In the lab, ZnS (cubic, F-43m) shows a band gap of 3.8 eV (single crystal). At the DFT-PBEsol level, zinc sulphide (P3m1) shows a calculated lowest direct bandgap of 2.099 eV.
At the r²SCAN+D3(BJ)-ATM level, BiGaO<sub>3</sub> (Cm) (external pressure of 9 GPa) shows a calculated lowest direct bandgap of 3.212 eV.
At the HSE12 level, As3N5 (C2/c) shows a calculated lowest direct bandgap of 3.765 eV.
At the DFT-HSE06 level, SrGa<sub>2</sub>S<sub>2</sub>Se<sub>2</sub> (Cccm) shows a calculated lowest direct bandgap of 3.310 eV.
According to GAM, Pb<sub>3</sub>Hg<sub>5</sub>Se<sub>8</sub> (P3m1) (with the lattice vectors of Pb<sub>3</sub>Hg<sub>5</sub>S<sub>8</sub>) has a calculated lowest direct bandgap of 0.268 eV.
According to rSCAN, CsKNa<sub>2</sub>Te<sub>2</sub> (P4mm) has a calculated lowest direct bandgap of 2.424 eV.
According to HSE06+D3(BJ), HfZrSe<sub>2</sub>Te<sub>2</sub> (Cm) ((100) plane strained biaxially by +3%, remaining dimensions unchanged) has a calculated lowest direct bandgap of 0.378 eV, a strain energy per atom of 15.78 meV per atom and a mean in-plane normal stress in the tension-positive convention of 3.270 GPa.
According to HSE06+D3(BJ), HfZrSTeSe<sub>2</sub> (Pm) ((100) plane strained biaxially by -1.5%) (remark: doubtful) has a calculated lowest direct bandgap of 0.539 eV.
At the SOGGA level, NaCa<sub>2</sub>PO (P4/mmm) shows a calculated lowest direct bandgap of 0.878 eV.
Experiment gives unstrained MgGeP2 (sphalerite, F-43m) a band gap of 2.0 eV. At the HSE12 level, magnesium germanium phosphide (I-42d) ((001) plane strained biaxially by +1%) shows a calculated lowest direct bandgap of 2.243 eV and a median of the optical transition energies of 5.330 eV.
According to r²SCAN+D3(BJ), VNbO<sub>5</sub> (P4/nmm) ([100] axis strained uniaxially by +1.5%) has a calculated lowest direct bandgap of 1.626 eV.
Experiment gives unstrained YVO4 (zircon, I41/amd) a band gap of 3.8 eV (single crystal, optical absorption and reflectance). At the RS-DDH level, scheelite-type YVO4 (I41/a) (-1.2% biaxial strain in the (100) plane) shows a calculated lowest direct bandgap of 4.778 eV.